Computed values

Within GGA-PBEsol, ordered ZnS0.25Se0.25Te0.5 (space group No. 82) is found to have a heat of formation of -0.55 eV/atom. ordered Hf0.5Ti0.5O2 (space group No. 65) was studied in r²SCAN, where its heat of formation equals -3.50 eV/atom. As measured, HfTiO4 (orthorhombic alpha-PbO2 type, disordered, Pbcn) has a formation enthalpy of -2034 kJ/mol (powder, 298 K, oxide-melt solution calorimetry with tabulated oxide enthalpies). Within MACE-MPA-0 (machine-learned potential), lithium thioindate (LiInS2) (space group No. 166) is found to have a heat of formation of -0.89 eV/atom. Within r²SCAN, Au6La (space group No. 15) is found to have a heat of formation of -0.48 eV/atom.